{"formula": "tetragonal CrIr₃Ti₄", "sg": "No. 123", "xc": "r²SCAN", "μ_0M_s [T]": 0.018, "spin polarization at EF [%]": -21}
{"formula": "monoclinic Mg₅O₃₀Ti₁₃", "sg": "No. 8", "xc": "r2SCAN+U", "μ_0M_s [T]": 0.042}
{"formula": "trigonal F₆NaSrZn", "sg": "No. 149", "xc": "r²SCAN", "μ_0M_s [T]": 0.088, "spin polarization at EF [%]": -100}
{"formula": "orthorhombic AgCa₆Zn₂", "sg": "No. 71", "xc": "r²SCAN", "μ_0M_s [T]": 0.010, "spin polarization at EF [%]": 1}
{"formula": "VMnFe", "sg": "P3m1", "xc": "r²SCAN", "μ_0M_s [T]": 0.84, "spin polarization at EF [%]": -3}
{"formula": "tetragonal CrMg₃₀O₃₂V", "sg": "No. 123", "xc": "r2SCAN+U", "μ_0M_s [T]": 0.019}
{"formula": "YbTaO4", "sg": "C2/c", "xc": "r²SCAN", "μ_0M_s [T]": 0.16, "measured": "YbTaO4 (M' monoclinic, P2/c): saturation moment per atom 0.249 μB (powder, isothermal magnetization up to 14 T)"}
{"formula": "CrNi2Pt3", "sg": "Cmmm", "xc": "r²SCAN", "μ_0M_s [T]": 0.22, "spin polarization at EF [%]": -38}
{"formula": "NiAuO2", "sg": "P63/mmc", "xc": "r2SCAN+U", "μ_0M_s [T]": 0.28, "spin polarization at EF [%]": 32}
{"formula": "rhombohedral Al₈ScZr₃", "sg": "No. 160", "xc": "r²SCAN", "μ_0M_s [T]": 0.019, "spin polarization at EF [%]": 23}
{"formula": "monoclinic Na₅O₆U", "sg": "No. 12", "xc": "r²SCAN", "μ_0M_s [T]": 0.075}
{"formula": "monoclinic BaCrF₇", "sg": "No. 14", "xc": "r2SCAN+U", "μ_0M_s [T]": 0.18, "spin polarization at EF [%]": 100}